Computed values

Formula  Symmetry  Theory  Result  measured
L21 Mn2VAl  -  PBE0  Mn spin moment 3.89 μB; V spin moment 2.51 μB  ordered moment 1.5 μB (L21, for Mn, 298 K, neutron powder diffraction), ordered moment 0.9 μB (for V, by neutron diffraction)
C14 ScMn2  No. 194  r2SCANh  Mn spin moment 4.00 μB  -